Formula  Symmetry  System  measured  Functional  Remark  Result
Ba3SrTa2O9  P-3m1  -2% biaxial strain in the (0001) plane  -  HSE12s  -  calculated band gap 5.2 eV
Hf4CrZn3  P4/mmm  -  -  r2SCAN  -  mean spins with what they induce (Cr) 1.36 μB
tetragonal Mg2KRbP2  P4mm  -  -  r2SCAN+rVV10  -  energy above hull 4 meV/atom; cohesive energy 2.88 eV/atom; density 2.55 g/cm³
monoclinic Al3Zr5HfN3  Cm  keeping the HfZr5Ga3N3 lattice  -  HSEsol  -  calculated band gap 0.0 eV
tetragonal NaCsTe  P4/nmm  interstitial Te  -  r2SCAN+rVV10 with HSE06 band edges  further charges may be stable  zero phonon line (hole capture at charge -2) 2.21 eV; relaxation energy (hole capture at charge -2) 0.66 eV; mean phonon energy (hole capture at charge -2) 11 meV; lower bound on the Huang Rhys factor (hole capture at charge -2) 60.9; classical barrier to nonradiative capture (hole capture at charge -2) 0.90 eV; emission peak if radiative (hole capture at charge -2) 1.55 eV
tetragonal W4Nb5Ta  P4/mmm  -  -  r2SCAN  -  permittivity at 633 nm (ε1) -2.9; permittivity at 633 nm (ε2) 22
orthorhombic V2TiB4  Immm  -  -  r2SCAN  -  interband ε2 (3 eV) 16; interband ε2 (5 eV) 10
Ba6BiSb2As  P21/c  -  -  r2SCAN+rVV10  -  quadrupole coupling size (Sb) 95.6 MHz; highest NQR line (Sb) 27.0 MHz; field gradient Vzz (As) 4.85 ×10²¹ V/m²; field gradient's asymmetry (As) 0.45; quadrupole coupling size (As) 36.5 MHz; highest NQR line (As) 18.8 MHz
monoclinic KC3O4N3  C2/m  O-site vacancy, Wyckoff position 8j (0.05, 0.16, 0.81), chemical potentials set by the decomposition products  -  r2SCAN with HSE06 band edges  Its formation energy is below zero at every Fermi level, so either the crystal takes up this defect in bulk, or a competing phase that would limit it isn't listed  formation energy with Fermi level in mid gap -0.72 eV
tetragonal SnCd2SiAs4  I-42m  -  -  r2SCAN+rVV10  -  formation energy -0.1 eV/atom
BaAu2Sn2  I4/mmm  -  -  r2SCAN  -  mean Bader charge (Ba) 1.34 e; mean Bader charge (Au) -0.96 e; mean Bader charge (Sn) 0.29 e
Cr2SiO4  Fddd  -  -  SCAN  -  spin moment of Cr 2.84 μB
monoclinic Sn3Ge3S2Se2Te2  Cm  -  -  optB88-vdW  -  formation energy -0.4 eV/atom
monoclinic NbAmNa5P4  Cc  -  -  r2SCAN  -  formation energy -0.7 eV/atom
Y3Ni2Ga9  Immm  -  -  r2SCAN  -  mean interband ε2 from 800 to 2500 nm 34
cubic Ga4Mn  Im-3m  (321) surface plane  -  r2SCAN  -  work function 4.3 eV
hexagonal GaAgY  P-6m2  -  -  r2SCAN  -  colour CIELAB (L*) 79; colour CIELAB (a*) -3; colour CIELAB (b*) 16; colour CIELAB (C*) 16
tetragonal Ga4GeSb2Te  I-4  -  -  HSE06  -  calculated least direct gap 0.88 eV; calculated band gap with spin-orbit coupling 0.67 eV
orthorhombic Tm2Sr3Si5  Immm  -  -  r2SCAN  -  formation energy -0.5 eV/atom
orthorhombic ZrCuAgS3  Cmcm  -  -  r2SCAN  -  energy above hull 31 meV/atom; cohesive energy 4.52 eV/atom; density 5.33 g/cm³
BeCdSn2P4  I-4  -  -  HSE06  -  calculated band gap 1.6 eV
tetragonal OsKRb2O4  I4/mmm  -  -  r2SCAN  -  energy above hull 0.0 meV/atom; cohesive energy 4.24 eV/atom; density 4.99 g/cm³; formation energy with spin-orbit coupling -1.515 eV/atom
tetragonal Ir6NiCr  P4/mmm  -  -  r2SCAN  -  field gradient Vzz (Cr) 0.02 ×10²¹ V/m²; field gradient Vzz (Ni) -0.87 ×10²¹ V/m²; field gradient's asymmetry (Ni) 0.00; quadrupole coupling size (Ni) 3.41 MHz; highest NQR line (Ni) 1.71 MHz
tetragonal Ir3CoY2Si4  P-4m2  -  -  r2SCAN  -  volume 16 Å³/atom
trigonal bismuth tellurobromide  P3m1  -  density = 6.65 g/cm³ (experimental density), formation enthalpy = -127.2 kJ/mol (298 K, from decomposition vapour pressure data)  r2SCAN+rVV10  -  energy above hull 0.0 meV/atom; cohesive energy 2.73 eV/atom; density 6.57 g/cm³; formation energy with spin-orbit coupling -0.473 eV/atom
ilmenite-type MnNiO3  -  -  -  r2SCAN+U shifted to the HSE06 gap  -  refractive index at long wavelengths 2.51; electronic permittivity 6.32; refractive index at 589 nm 2.68; birefringence at long wavelengths 0.052; birefringence at 589 nm 0.063; Abbe number 11
trigonal Mg2SrS3  P-3m1  Mg-site vacancy, at the allowed chemical potentials that minimize its formation energy  -  r2SCAN with HSE06 band edges  further charges may be stable  formation energy with Fermi level in mid gap 0.52 eV
trigonal Nb2LiNaSe4  P-3m1  -  -  r2SCAN shifted to the HSE06 gap  -  refractive index at long wavelengths 3.43; electronic permittivity 11.8; refractive index at 589 nm 4.81; birefringence at long wavelengths 0.808; birefringence at 589 nm 1.721; onset of direct absorption at 1 per μm 1.59 eV
monoclinic ZrCa2O4  C2/m  (010) surface plane  -  r2SCAN  -  surface energy 0.8 J/m2
rhombohedral Ni2Co3  R-3m  (01-18) surface plane  -  r2SCAN  -  work function 4.8 eV
hexagonal ZnAuAg  P63/mmc  -  -  r2SCAN  -  unscreened plasma energy of free electrons 8.64 eV; least unscreened plasma energy over polarisations 8.04 eV; plasmonic quality −ε1/ε2 at 633 nm 2.4; sunlight absorbed by an opaque piece 15 %; daylight through a 10 nm film 36 %; width of hyperbolic range 0.00 eV
Eu4AmO(BO3)3  Cm  -  -  r2SCAN  -  nearest neighbours (B–O) 1.38 Å; nearest neighbours (Am–O) 2.35 Å; nearest neighbours (Eu–O) 2.36 Å